First-principles data

At the r2SCAN+SOC level, orthorhombic Rb2LiNbSe4 [Fddd, no. 70] shows a valence spin splitting of 0.00 meV, a valence spin splitting coefficient α of 0.00 eV Å, a conduction spin splitting of 0.00 meV and a conduction spin splitting coefficient α of 0.00 eV Å. According to HSE06+SOC, the In0.0625Al0.125Ga0.8125As–In0.125Ga0.875As0.8125P0.1875 heterointerface grown on GaAs(001) has an electron barrier from the first layer into the second of -0.0618 eV, a hole barrier from the first layer into the second of 0.00486 eV, a theoretical first layer's gap of 1.36 eV and a theoretical second layer's gap of 1.30 eV. At the r2SCAN+rVV10 level, a-Ta0.51Si0.19Al0.15Ti0.15O2.18 (remark: a learned potential made the glass) shows a density of 5.59 g/cm³. According to r2SCAN+rVV10, monoclinic YIn2PuSe4 [P2/m, no. 10] has a theoretical band gap of 0.61 eV. At the r2SCAN+SOC level, holes in hexagonal WSe2 [P63mc, no. 186] (remark: The undoped crystal's own electrons and holes change the coefficient by 10 μV/K or more up to 10¹⁸ per cm³ at 900 K, and the second set's often at heavier doping and lower temperature too. Those values hang on the gap, and on giving electrons and holes the same relaxation time. r2SCAN usually makes a gap too narrow. HSE06 gives these bands a gap of 1.46 eV) shows a Seebeck coefficient at 900 K (doping 1e+18 per cm³) of 612 μV/K, a Seebeck coefficient at 900 K (doping 1e+19 per cm³) of 466 μV/K, a Seebeck coefficient at 900 K (doping 1e+20 per cm³) of 274 μV/K and a Seebeck coefficient at 900 K (doping 1e+21 per cm³) of 107 μV/K. At the r2SCAN+rVV10 level, tetragonal SrSnP [P4/nmm, no. 129] shows a colour CIELAB (L*) of 70, a colour CIELAB (a*) of -3, a colour CIELAB (b*) of 11 and a colour CIELAB (C*) of 12. At the r2SCAN+rVV10 level, monoclinic Cd2Sn2SbAs3 [C2, no. 5] (at 600 K) shows a lattice thermal conductivity within one 100 nm grain (a) of 1.3 W/(m K), a lattice thermal conductivity within one 100 nm grain (b) of 1.4 W/(m K) and a lattice thermal conductivity within one 100 nm grain (c) of 1.4 W/(m K). According to DFT (r2SCAN), a (100) slab of tetragonal Ir4Co5 [I4/mmm, no. 139] (7.7 Å film) has a net moment of 1.32 μB/atom. According to DFT (r2SCAN), cubic ZrW2O8 [P213, no. 198] has a nearest neighbours (W–O) of 1.71 Å and a nearest neighbours (Zr–O) of 2.05 Å. According to r2SCAN+DMFT at 600 K with no U on the anions, orthorhombic SmVO3 [Pnma, no. 62] (double counting: following, kelvin: 600) (remark: 4f levels left out) has a magnetic ions' share of the states at the poorer edge of the gap by DMFT, taken as 0 if there is no gap or a wide band sets it of 0.00 %. According to DFT (r2SCAN), K3Ho(PO4)2 [P21/m] (at 600 K) has a lattice thermal conductivity (a) of 0.73 W/(m K), a lattice thermal conductivity (b) of 1.1 W/(m K) and a lattice thermal conductivity (c) of 0.98 W/(m K). According to r2SCAN+U, triclinic MnCrO3 [P-1, no. 2] (at 600 K) has a frequency below which heat is carried (50%) of 102 cm-1 and a frequency below which heat is carried (90%) of 264 cm-1. According to hybrid DFT (HSE06), cubic Na3CrF6 [Ia-3, no. 206] has a theoretical band gap of 5.80 eV. At the TPSS level, BaCd2C3N6 [C2/m] (remark: doubtful: it includes the strain energy of another functional's geometry) shows an energy of mixing from CdCN2 and BaCN2 in the R-3m structure of 14.15 meV/atom. At the DFT (LDA) level, hexagonal ZrS2 [P63mc, no. 186] (-3% biaxial strain in the (0001) plane) shows an energy relative to the unstrained cell of 22.11 meV/atom and a mean in-plane stress, positive in tension of -5.874 GPa. According to r2SCAN+rVV10, trigonal Ce2GeCl2 [P-3m1, no. 164] has an electron density of states mass of 0.67 m_e, an effective density of conduction states at 300 K of 1.4e+19 per cm³, a distance to the next conduction band of its spin of 0.64 eV, a distance to the conduction bottom of the other spin of 0.22 eV, a hole mass of 37 m_e and a hole density of states mass of 30 m_e. At the DFT (r2SCAN) level, monoclinic Sc8PtGa2 [C2/m, no. 12] shows a mean Bader charge (Sc) of 1.07 e, a mean Bader charge (Pt) of -3.33 e and a mean Bader charge (Ga) of -2.63 e. According to DFT (r2SCAN), tetragonal MnCo2AuN [P4/mmm, no. 123] has a unscreened plasma energy of free electrons of 3.78 eV, a least unscreened plasma energy over polarisations of 3.11 eV, a sunlight absorbed by an opaque piece of 48 %, a daylight through a 10 nm film of 23 %, a width of hyperbolic range of 0.00 eV and a mean interband ε2 from 800 to 2500 nm of 21. At the B3PW91 level, perovskite TlMnF3 (+2% uniaxial strain along [001], other dimensions held) shows a largest spin moment on one atom of 4.609 μB. When unstrained TlMnF3 (cubic perovskite, Pm-3m) is measured, the ordered moment is 4.9 μB (for Mn, 4.2 K, neutron diffraction). According to r2SCAN shifted to the HSE06 gap, monoclinic Ba3AgSi2O8 [C2/m, no. 12] has a theoretical onset above band gap of 0.11 eV, an onset of direct absorption at 10 per μm of 1.74 eV and an efficiency of an ideal solar cell 0.5 μm thick by direct absorption of 27.7 %. At the r2SCAN+U level, monoclinic Tl2Cu3CrF12 [C2/m, no. 12] shows a mean Bader charge (Tl) of 0.93 e, a mean Bader charge (Cu) of 1.46 e, a mean Bader charge (Cr) of 2.32 e and a mean Bader charge (F) of -0.71 e. According to r2SCAN+rVV10, monoclinic Na3ScSb2Te6 [C2/m, no. 12] has a volume of 30.3 Å³/atom. According to DFT (r2SCAN), tetragonal ScZrAl [I4mm, no. 107] has a shear modulus of 43.8 GPa, a Young's modulus of 112 GPa, a Poisson ratio of 0.29, a density of 4.31 g/cm³, a hydrostatic bulk modulus of 87.2 GPa and a universal anisotropy index of 5.3. According to PET-MAD-S 1.6 (machine-learned potential), tetragonal MgScAu2 [P4/mmm, no. 123] has a volume of 18.8 Å³/atom. According to DFT (r2SCAN), Pd5AuP [P4/mmm] has a colour CIELAB (L*) of 79, a colour CIELAB (a*) of 0.00, a colour CIELAB (b*) of 5 and a colour CIELAB (C*) of 5. According to DFT (r2SCAN), Sc4GaTeSe2 [P2/m] has a reflectance (450 nm) of 33 %, a reflectance (550 nm) of 36 %, a reflectance (633 nm) of 42 % and a reflectance (650 nm) of 42 %. At the r2SCAN with hybrid band edges level, a-Ba0.8Ga0.2O0.94N0.1/4H-SiC (remark: a learned potential made the glass; this method failed a lab check: barrier for electrons) shows an electron barrier of -0.625 eV. At the DFT (r2SCAN) level, monoclinic LuYO2(O2) [Cm, no. 8] shows an energy above hull of 17 meV/atom, a cohesive energy of 6.51 eV/atom and a density of 7.26 g/cm³. According to MS0, tetragonal CsCd4As3 [P4/mmm, no. 123] has a volume of 28.0 Å³/atom. When it is measured, the volume is 27.29 Å³/atom (200 K, diffraction). At the r2SCAN+SOC level, electrons in tetragonal Mg3Hg2Se5 [I-4m2, no. 119] shows a Seebeck coefficient at 600 K (doping 1e+18 per cm³) of -352 μV/K, a Seebeck coefficient at 600 K (doping 1e+19 per cm³) of -171 μV/K and a Seebeck coefficient at 600 K (doping 1e+20 per cm³) of -55 μV/K. According to hybrid DFT (HSE06), orthorhombic AlSc2In [Pmmm, no. 47] (on the lattice of MgSc2In) has a lowest optical phonon at the zone centre (negative if imaginary) of 114.0 cm⁻¹. According to r2SCAN+SOC, holes in monoclinic Y2Ag2TeSe3 [Cm, no. 8] has a highest power factor over relaxation time (with a coefficient of at least 100 microvolt per K, 300 K) of 2.6 ×10¹⁰ W/(m K² s) and a highest power factor over relaxation time (with a coefficient of at least 100 microvolt per K, 600 K) of 7.5 ×10¹⁰ W/(m K² s).